Simulation summary

TiV2Sb (space group Ama2) by r2SCAN => Ti 3d PDOS per atom integrated over occupied states 3.1, band center ε_3d − EF of occupied Ti states -1.51 eV, V 3d PDOS per atom integrated over occupied states 4.1, band center ε_3d − EF of occupied V states -1.36 eV, Sb 5s PDOS per atom integrated over occupied states 1.5, band center ε_5s − EF of occupied Sb states -10.78 eV
monoclinic HfCu2Sr2Se5(010) surface (space group C2/m, monoclinic), d_slab = 4.0 Å by optPBE-vdW => valence band maximum below the vacuum level 5.24 eV
tetragonal ZnNiBa4 (space group P4/mmm, tetragonal) by HSE06 (remark: without LO-TO splitting) => maximum zone-center phonon frequency (no LO-TO splitting) 107 cm⁻¹
K3Sb(0001)/CuInSe2(103) interface by r²SCAN+rVV10 with HSE06 band edges => valence-band edge of K3Sb above that of CuInSe2 0.224 eV, conduction-band edge of K3Sb above that of CuInSe2 0.351 eV
rhombohedral HoOF(10-11) surface (space group R-3m, rhombohedral), outermost layer F, subsurface Ho by r2SCAN => surface energy γ 1.16 J/m2
hexagonal Al2Ge (space group P6_3/mmc, hexagonal) by PBEsol+D3 => lowest zone-center optical phonon frequency (negative if imaginary) 37.20 cm⁻¹
Ba2AlSbS5 (space group Pnma) by r²SCAN+rVV10 => calculated direct gap Eg^dir 2.98 eV, calculated electronic band gap Eg with SOC included 2.75 eV [experiment: band gap = 2.57 eV (powder, 295 K, diffuse reflectance)]
Rb4H2ClF (space group P2/m) by r²SCAN+rVV10 => Rb 4p PDOS per atom integrated over occupied states 6.0, DOS-weighted average of E − E_VBM over occupied Rb 4p states -10.43 eV, H 1s PDOS per atom integrated over occupied states 1.6, DOS-weighted average of E − E_VBM over occupied H 1s states -0.37 eV, Cl 3p PDOS per atom integrated over occupied states 5.8, DOS-weighted average of E − E_VBM over occupied Cl 3p states -2.81 eV